Helium
Electron affinity: no stable anion

Lithium
Electron affinity: 60 kJ/mol

Calcium
Electron affinity: 2.4 kJ/mol

Iodine
Electron affinity: 295 kJ/mol